Simulation summary

monoclinic InSe (space group C2/m, No. 12), -0.5% (100) biaxial strain by HSE06+D3 → lattice constant a 11.55 Å, lattice constant b 4.053 Å, lattice constant c 5.083 Å, density 5.750 g/cm³, mean distance to the nearest neighbour 2.661 Å, shortest distance from Se to its first shell of neighbours 2.661 Å; vs experiment: unstrained InSe (phase not stated): density 5.55 g/cm³
CoGa2O4 (space group Imma) by DFT (PBE) → lattice constant a 5.792 Å, lattice constant b 6.012 Å, lattice constant c 8.497 Å
orthorhombic GaTaO₄ (space group Cmmm, No. 65), O-site F (F_O) (next to 1 Ga and 2 Ta), 1 in every 16 substituted by HSE06 hybrid DFT → lattice constant a 6.450 Å, lattice constant b 6.793 Å, lattice constant c 3.016 Å, mean distance from the doped site to its 3 nearest neighbours 2.207 Å, change in volume per atom 1.177 %
beta-Ag₂MoO₄ by DFT (PBE) → lattice constant a 9.431 Å; vs experiment: a = 9.28 Å (H1_1 (spinel type), diffraction)
rhombohedral ordered YAs₀.₅Sb₀.₅ (space group R3̄m, No. 166), Y-site Pb (Pb_Y), 1 in every 14 substituted by r2SCAN meta-GGA → lattice constant a 4.255 Å, lattice constant c 21.10 Å, mean distance from the doped site to its 6 nearest neighbours 3.120 Å, change in volume per atom 1.363 %
tetragonal ZrNiCuSi₂ (space group I4̄m2, No. 119) by r2SCAN meta-GGA → lattice constant a 3.739 Å, lattice constant c 9.913 Å, density 6.461 g/cm³, mean distance to the nearest neighbour 2.409 Å
YZrP2 (space group C2/m) by r2SCAN meta-GGA → lattice constant a 6.673 Å, lattice constant b 3.852 Å, lattice constant c 6.738 Å, density 4.918 g/cm³, mean distance to the nearest neighbour 2.707 Å, mean distance from Zr to its 6 nearest neighbours 2.679 Å
monoclinic AuCl₃ (space group P2₁/c, No. 14) by DFT-LDA → lattice constant a 6.133 Å, lattice constant b 10.660 Å, lattice constant c 6.429 Å, cell angle β 115.16 degrees; vs experiment: a = 6.57, b = 11.04, c = 6.44 Å (X-ray cell quoted from Acta Cryst. 11, on the paper's own axes)
vacancy-ordered double perovskite Rb₂HfCl₆ (space group Fm3̄m, No. 225) by HSE06 hybrid DFT → lattice constant a 10.34 Å, density 3.381 g/cm³, mean distance to the nearest neighbour 2.713 Å
Cs2Ga2SeTe3 (space group C2) by r2SCAN meta-GGA (remark: doubtful: two programs disagree under PBEsol) → lattice constant a 12.04 Å
rhombohedral RbLaS₂ (space group R3̄m, No. 166) by r2SCAN meta-GGA → lattice constant a 4.313 Å, lattice constant c 22.97 Å; vs experiment: a = 4.292, c = 22.89 Å (α-NaFeO2 type, X-ray diffraction)
ZrI3 (space group Pmmn) by r2SCAN+D3 → lattice constant a 6.639 Å, lattice constant b 12.729 Å, lattice constant c 7.355 Å; vs experiment: a = 6.679, b = 12.594, c = 7.292 Å (293 K, diffraction, on the paper's own axes)
rhombohedral MgSnF₆ (space group R3̄, No. 148), at a pressure of 10 GPa by r2SCAN meta-GGA → lattice constant a 4.698 Å, lattice constant c 13.65 Å, density 4.905 g/cm³, mean distance to the nearest neighbour 1.927 Å, mean distance from the Sn site to its 6 nearest neighbours 1.960 Å
monoclinic Ni₂V₂O₇ (space group C2, No. 5) by r2SCAN meta-GGA → lattice constant a 12.88 Å, lattice constant b 8.411 Å, lattice constant c 7.066 Å
tetragonal CsKPdH₂ (space group I4mm, No. 107) by r2SCAN meta-GGA → lattice constant a 4.311 Å, lattice constant c 13.21 Å, density 3.795 g/cm³, mean distance to the nearest neighbour 2.221 Å
tetragonal Hf₃P (space group I4̄, No. 82), Hf-site Ti (Ti_Hf) (14-fold site), 4.17% Ti doping by r2SCAN meta-GGA → lattice constant a 10.70 Å, lattice constant c 5.265 Å, mean distance from the doped site to its nearest neighbour 2.624 Å, change in volume per atom -0.665 %